First-principles data

## tetragonal AgZn2AlS4 (I-42m, no. 121)
r2SCAN meta-GGA results
volume per atom: 20 Å³ per atom

## Rb2InAsI6 (R3), at 1 GPa
r2SCAN meta-GGA results
volume per atom: 41 Å³ per atom

## orthorhombic Ni5RuPt4 (Cmmm, no. 65)
r2SCAN meta-GGA results
volume per atom: 13 Å³ per atom

## Ba4AgSe3 (Pmmm)
r2SCAN+rVV10 results
volume per atom: 37 Å³ per atom

## tetragonal Y3Ni2Cu (P4/mmm, no. 123)
HSE06 hybrid DFT results
volume per atom: 20 Å³ per atom

## La3ZrN4 (P-1)
r2SCAN meta-GGA results
volume per atom: 17 Å³ per atom

## tetragonal Co2PdSi2 (P4/mbm, no. 127), +1.2% biaxial strain in the (100) plane
DFT (PBEsol) results
volume per atom: 12 Å³ per atom

## hexagonal NbW4RuC6 (P-6m2, no. 187)
DFT (PBEsol) results
volume per atom: 10 Å³ per atom

## beta-WP2, -1% biaxial strain in the (100) plane
HSEsol+SOC results
volume per atom: 14 Å³ per atom
experiment: unstrained WP2 (Cmc21): volume 14.64 Å³/atom (diffraction)

## monoclinic CaPb15O16 (Cm, no. 8)
HSE06+D3 results
volume per atom: 18 Å³ per atom

## B19 TiPt
EAM (force field) results
volume per atom: 16 Å³ per atom
experiment: TiPt (Pm-3m): volume 16.26 Å³/atom (diffraction)

## tetragonal Ga4NAs2Sb (I-4, no. 82)
PET-MAD-S 1.6 (machine-learned potential) results
volume per atom: 21 Å³ per atom

## orthorhombic Cu9Ta16O48 (Fmmm, no. 69)
r2SCAN meta-GGA results
volume per atom: 12 Å³ per atom

## orthorhombic CrRh5 (Cmmm, no. 65)
OFR2 results
volume per atom: 13 Å³ per atom

## tetragonal Ir3Cu5 (P4/n, no. 85)
r2SCAN meta-GGA results
volume per atom: 13 Å³ per atom

## Cr3Si-type V3Ge
PET-OMat-S (machine-learned potential) results
volume per atom: 14 Å³ per atom
experiment: volume 13.55 Å³/atom (diffraction)